DFT (r2SCAN) predicts that In2W2O5 (space group P-1) has a computed band gap of 0.00 eV. r2SCAN with HSE06 band edges predicts that Ga on Ca's site in CaGa2O4 (space group Pna21) (site 4a at 0.18 0.49 0.05) has a unpaired electrons (charge +1) of 0.00, a unpaired electrons (charge 0) of 1 and a unpaired electrons (charge -1) of 0.00. r2SCAN+U and HSE06 gives NiGeIrO6 (space group P-31c) a highest polar longitudinal frequency of 706 cm-1. vdW-DF-cx gives H_{i}^{0} in Mn6N (space group C2/m) (28-atom supercell, Mn-rich conditions) (remark: doubtful: it includes the strain energy of another functional's geometry) a formation energy of 0.30 eV. DFT (r2SCAN) predicts that ScRuRh2B (space group P4/mmm) has a states at the Fermi level per eV per atom of its element (Sc 3d) of 0.089, a states at the Fermi level per eV per atom of its element (Ru 4d) of 0.86, a states at the Fermi level per eV per atom of its element (Rh 4d) of 0.54 and a states at the Fermi level per eV per atom of its element (B 2p) of 0.032. PBEsol+DMFT at 600 K with a fixed double counting gives ScTa3Fe7Ni (space group P3m1) (double counting: fixed, bands: pbesol, kelvin: 600) a magnetic ions' share of the states at the poorer edge of the gap by DMFT, taken as 0 if there is no gap or a wide band sets it of 0.00 %. DFT (r2SCAN) gives Pd2CuSn4 (space group R-3m) (+1.6% (10-10) biaxial strain, out-of-plane dimension fixed) a lowest optical phonon at the zone centre (negative if imaginary) of 46.25 cm⁻¹. DFT (r2SCAN) gives ScCuAgGa (space group F-43m) a volume of 16.1 Å³ per atom. DFT (r2SCAN) predicts that YCu3Ga2 (space group Cmmm) (in the YCu3Al2 lattice) has a phonon-limited resistivity at 300 K of 12.4 μΩ cm. rMS-RPBEl gives the NaCl-type ThC(001) surface (10.6 Å thick) a work function of 2.67 eV. DFT (r2SCAN) predicts that BaAg4In2Al (space group R-3m) has a bulk modulus of 54 GPa. BLYP gives beta-cristobalite AlPO4 a volume of 18.1 Å³ per atom. As measured, AlPO4 (P3121) has a volume of 12.89 Å³/atom (diffraction). r2SCAN+rVV10 gives rhombohedral MoS2(0001) deposited on cubic NaCl(100) a work of separation of 0.24 J/m², a shortest distance across of 3.52 Å and an interface dipole of 0.10 eV. DFT (r2SCAN) predicts that the (001) surface of Mn2Au (space group I4/mmm) (ending in half a plane of Au over Mn) has a moment within spheres of topmost atoms (Mn) of 4.18 μB. r2SCAN+U predicts that SrPuCl4 (space group C2/c) has a formation energy of -2.58 eV per atom. SevenNet-0 (machine-learned potential) predicts that K2PdF3Br (space group Amm2) has a lowest optical phonon at the zone centre (negative if imaginary) of 21.84 cm⁻¹. DFT (r2SCAN) predicts that Hf2CBi (space group P63/mmc) has a states at the Fermi level per eV per atom of its element (Hf 5d) of 0.49, a states at the Fermi level per eV per atom of its element (C 2p) of 0.064, a states at the Fermi level per eV per atom of its element (Bi 6s) of 0.018 and a states at the Fermi level per eV per atom of its element (Bi 6p) of 0.52. hybrid DFT (HSE06) gives MgHfAg4 (space group Cmmm) (at 1.5 GPa) a computed band gap of 0.00 eV. r2SCAN+rVV10 predicts that HgCdSe2 (space group P-4m2) has a gap slope with pressure of 31.8 meV/GPa, a computed gap slope with log volume of -1.71 eV, a computed least direct gap slope with log volume of -1.71 eV and a hydrostatic bulk modulus of 53.7 GPa. r2SCAN + spin-orbit coupling predicts that positive charge carriers (holes) in HfVO4F (space group C2/m) (remark: The holes are so heavy that they may hop rather than move in bands, which the calculation assumes) has a Seebeck coefficient at 900 K (doping 1e+18 per cm³) of 816 μV/K, a Seebeck coefficient at 900 K (doping 1e+19 per cm³) of 618 μV/K, a Seebeck coefficient at 900 K (doping 1e+20 per cm³) of 419 μV/K and a Seebeck coefficient at 900 K (doping 1e+21 per cm³) of 216 μV/K. r2SCAN with HSE06 band edges predicts that S_{O} in bixbyite Dy2O3 (in the growth limit that most favours this defect) (remark: further charges may be stable) has a formation energy with Fermi level at valence band top (charge +4) of -2.89 eV, a formation energy with Fermi level at valence band top (charge +3) of -1.32 eV, a formation energy with Fermi level at valence band top (charge +2) of -1.05 eV, a formation energy with Fermi level at valence band top (charge 0) of 2.25 eV and a formation energy with Fermi level at valence band top (charge -1) of 7.40 eV. DFT (r2SCAN) predicts that SrRhGa4 (space group Pmma) has a plasma energy (a) of 4.0 eV, a plasma energy (b) of 4.6 eV and a plasma energy (c) of 3.4 eV. DFT (r2SCAN) predicts that MgZn4Se5 (space group I-4) has a bulk modulus of 62 GPa. r2SCAN+rVV10 with HSE06 band edges predicts that Mg_{In} in HgInAsSe (space group R3m) (in the growth limit that most favours this defect) has a formation energy with Fermi level in mid gap of 1.66 eV.